{"formula": "chalcopyrite-type ZnSiP₂", "case": "uniaxially strained by +1.6% along [100]", "experiment": "unstrained ZnSiP2 (I-42d): density = 3.39 g/cm³ (X-ray); unstrained ZnSiP2 (chalcopyrite, I-42d): a = 5.4, c = 10.441 Å (298 K)", "xc": "r2SCAN", "cell parameter along the c axis [Å]": 10.40, "calculated density [g/cm³]": 3.398, "average distance from each atom to its closest neighbor [Å]": 2.284, "distance from zinc to the closest atom in its first coordination shell [Å]": 2.368, "maximum first-shell bond length around zinc [Å]": 2.370, "average strain perpendicular to the loading direction [%]": -0.468}
{"formula": "N3SO2F", "sg": "Cc", "case": "at 0.5 GPa", "experiment": "N3SO2F (Cc): a = 7.002, b = 13.512, c = 5.017 Å (150 K, X-ray diffraction, on the paper's own axes)", "xc": "r²SCAN+D3(BJ)", "cell parameter along the c axis [Å]": 4.888, "calculated density [g/cm³]": 2.214, "average distance from each atom to its closest neighbor [Å]": 1.327, "distance from oxygen to the closest atom in its first coordination shell [Å]": 1.414, "maximum first-shell bond length around oxygen [Å]": 1.418}
{"formula": "delafossite LaCuO₂", "case": "+1.5% biaxial strain parallel to (112̄0)", "experiment": "unstrained LaCuO2 (R-3m): a = 3.83, c = 17.1 Å (diffraction)", "xc": "HSE06", "cell parameter along the c axis [Å]": 17.29, "calculated density [g/cm³]": 5.290, "average distance from each atom to its closest neighbor [Å]": 1.979, "distance from copper to the closest atom in its first coordination shell [Å]": 1.824, "maximum first-shell bond length around copper [Å]": 1.824, "perpendicular strain ε_⊥ along the (112̄0) normal [%]": -1.230}
{"formula": "Co₄P₄SeS₃", "sg": "#146", "case": "+1.2% biaxial strain parallel to (101̄0)", "xc": "r2SCAN", "cell parameter along the c axis [Å]": 9.525, "calculated density [g/cm³]": 5.378, "average distance from each atom to its closest neighbor [Å]": 2.205, "distance from cobalt to the closest atom in its first coordination shell [Å]": 2.215, "maximum first-shell bond length around cobalt [Å]": 2.346, "perpendicular strain ε_⊥ along the (101̄0) normal [%]": -0.516}